## BaP2O6 (space group P21/c), (001) surface, ending in O over P, from the bulk band edges
r²SCAN results
surface ionization energy: 8.87 eV

## BaSr4MgSiTe4 (space group P4/nmm)
r²SCAN results
formation energy: -1.59 eV/atom

## Ag3PtF7 (space group Cm)
r²SCAN results
electron Frohlich coupling: 3.63
electron polaron binding: 73 meV
electron polaron mass: 1.4 m_e
hole Frohlich coupling: 15.1
mean longitudinal polar phonon: 19 meV

## orthopyroxene-type manganese metagermanate
rev-vdW-DF2 results
lattice constant a: 5.485 Å
lattice constant b: 19.367 Å
lattice constant c: 9.276 Å
measured: a = 5.477, b = 19.267, c = 9.248 Å (diffraction, on the paper's own axes)